{"compound": "FeCo2Ga", "space_group": "Fm-3m", "method": "HSE06", "volume [Å³ per atom]": 12, "expt.": "volume 11.80 Å³/atom (diffraction)"}
{"compound": "RhGe2", "space_group": "I4/mcm", "method": "r2SCAN", "volume [Å³ per atom]": 16}
{"compound": "TiVH4", "space_group": "R-3m", "method": "r2SCAN", "volume [Å³ per atom]": 7}
{"compound": "TaVSn2", "space_group": "I4mm", "method": "AM05", "volume [Å³ per atom]": 20}
{"compound": "Tl6MnCl8", "space_group": "Fm-3m", "method": "r²SCAN+U+rVV10", "volume [Å³ per atom]": 33}
{"compound": "CsCdBr2F", "space_group": "P4/mmm", "method": "r²SCAN+rVV10", "volume [Å³ per atom]": 28}
{"compound": "YPb2SbO6", "space_group": "C2/m", "method": "r²SCAN+rVV10", "volume [Å³ per atom]": 14, "expt.": "YPb2SbO6 (C2/c): volume 14.33 Å³/atom (300 K, diffraction)"}
{"compound": "PdAuBr4", "space_group": "P-1", "method": "r²SCAN+rVV10", "volume [Å³ per atom]": 27}
{"compound": "Ta5Ga2Si", "space_group": "I4/mcm", "method": "r2SCAN", "volume [Å³ per atom]": 16}
{"compound": "Rb2Ba(CO3)2", "space_group": "R-3m", "method": "r2SCAN", "volume [Å³ per atom]": 17}
{"compound": "tin diselenide", "space_group": "Fdd2", "method": "r2SCAN", "volume [Å³ per atom]": 36, "expt.": "SnSe2 (P-3m1): volume 25.73 Å³/atom (diffraction)"}
{"compound": "Ni3GeP", "space_group": "Cm", "method": "r2SCAN", "volume [Å³ per atom]": 12}
{"compound": "CoPd3Sn4", "space_group": "P-3m1", "method": "r²SCAN+rVV10", "volume [Å³ per atom]": 19}
{"compound": "YNiB2", "space_group": "Amm2", "method": "r²SCAN+rVV10+SOC", "volume [Å³ per atom]": 14}
{"compound": "WRe2N", "space_group": "P3m1", "method": "r2SCAN", "volume [Å³ per atom]": 12}
{"compound": "ordered InP0.5As0.5", "space_group": "P-4m2", "method": "PBEsol", "volume [Å³ per atom]": 27}
{"compound": "Ca6Pt2Au", "space_group": "P-31m", "method": "PBEsol", "volume [Å³ per atom]": 31}
{"compound": "Mo4AlGeC2", "space_group": "Amm2", "method": "r2SCAN", "volume [Å³ per atom]": 13}
{"compound": "Pb3GeTe8", "space_group": "P422", "method": "PET-MAD-S 1.6 (machine-learned potential)", "volume [Å³ per atom]": 32}
{"compound": "TiZn6", "space_group": "R-3m", "method": "r2SCAN", "volume [Å³ per atom]": 15}
{"compound": "Zr4CO", "space_group": "P2/m", "method": "r2SCAN", "volume [Å³ per atom]": 17}
{"compound": "zinc-blende BP", "space_group": "F-43m", "system": "-1.6% uniaxial strain along [001]", "method": "r²SCAN+rVV10", "volume [Å³ per atom]": 11, "expt.": "unstrained BP (F-43m): volume 11.77 Å³/atom (diffraction)"}
{"compound": "MgPtGa", "space_group": "P63/mmc", "method": "SCAN+rVV10", "volume [Å³ per atom]": 16}
{"compound": "K2Li2TiS4", "space_group": "P42/mcm", "method": "r2SCAN", "volume [Å³ per atom]": 24}
{"compound": "AgPb3", "space_group": "P4/mmm", "method": "r²SCAN+rVV10", "volume [Å³ per atom]": 27}
{"compound": "wurtzite zinc sulfide", "method": "optB88-vdW", "volume [Å³ per atom]": 20, "expt.": "volume 19.81 Å³/atom (diffraction)"}
{"compound": "Li3Al2GaS6", "space_group": "Cm", "method": "vdW-DF3-opt1", "volume [Å³ per atom]": 17}
{"compound": "Ti5Co4Al", "space_group": "P4/mmm", "method": "PET-OMat-S (machine-learned potential)", "volume [Å³ per atom]": 14}
{"compound": "PdV2S6", "space_group": "C2/m", "method": "r²SCAN+rVV10", "volume [Å³ per atom]": 18}
{"compound": "D022 VPd3", "space_group": "I4/mmm", "method": "SevenNet-l3i5 (machine-learned potential)", "volume [Å³ per atom]": 15, "expt.": "volume 14.34 Å³/atom (diffraction)"}
{"compound": "ordered AlP0.2As0.2Sb0.6", "space_group": "Imm2", "system": "under an applied pressure of 2 GPa", "method": "r2SCAN", "volume [Å³ per atom]": 25}
{"compound": "Nd3Os", "space_group": "Pnma", "method": "r2SCAN", "volume [Å³ per atom]": 30}